Calculated properties

According to HSE06+D3(BJ), a vanadium substitutional on Zr (site 3 of 3) in HfZr3S6Se2 [P2/m, #10] (1 of 6 replaced) (remark: doubtful) has a computed maximum bandgap in the neighbourhood of the Fermi energy of 0.536 eV.
According to DFT (PBEsol), an As substitutional on S in MgCu2SiS2Se2 [C2, #5] (1 of 8 replaced) has a computed maximum bandgap in the neighbourhood of the Fermi energy of 0.915 eV and a computed electronic gap between occupied and empty levels of 0.000 eV.
According to DFT (PBEsol), a Ta substitutional on Mo (site 3 of 3) in a sheet of W2Mo3Se10 (tungsten molybdenum selenide) (16.7% Ta doping) has a computed maximum bandgap in the neighbourhood of the Fermi energy of 1.513 eV and a computed electronic gap between occupied and empty levels of 0.000 eV.
At the PBE0 level, an As substitutional on Sn in 4H-SnS2 (1 of 8 replaced) (remark: doubtful) shows a computed maximum bandgap in the neighbourhood of the Fermi energy of 0.507 eV, a M_tot per cell of 0.500 Bohr magnetons and a maximum local spin moment of 0.057 Bohr magnetons. Experimentally, undoped SnS2 (4-layer polytype, P63mc) has a band gap of 2.22 eV (optical absorption).
At the HSE06 hybrid DFT level, a Cd substitutional on Nb in rhombohedral KNbO3 [R3m, #160] (1 of 7 replaced) shows a computed maximum bandgap in the neighbourhood of the Fermi energy of 3.222 eV, a computed electronic gap between occupied and empty levels of 0.766 eV, a M_tot per cell of 3 Bohr magnetons and a maximum local spin moment of 0.651 Bohr magnetons.
According to HSE06 hybrid DFT, Na2Mn3Cl8 (sodium manganese chloride) [R-3m, #166] has a computed maximum bandgap in the neighbourhood of the Fermi energy of 4.883 eV, a computed electronic gap between occupied and empty levels of 4.883 eV and a maximum local spin moment of 4.581 Bohr magnetons.
According to mBJ, an Ag substitutional on Mg in post-perovskite MgGeO3 [Cmcm, #63] (1 of 6 replaced) has a computed maximum bandgap in the neighbourhood of the Fermi energy of 2.233 eV and a computed electronic gap between occupied and empty levels of 1.139 eV. Experiment gives undoped MgGeO3 (Pbca) an optical gap of 5.68 eV (polycrystal, 295 K, diffuse reflectance).
At the HSE06+D3(BJ) level, Zr2TiS2Se4 [P3m1, #156] shows a computed maximum bandgap in the neighbourhood of the Fermi energy of 0.635 eV and a computed electronic gap between occupied and empty levels of 0.635 eV.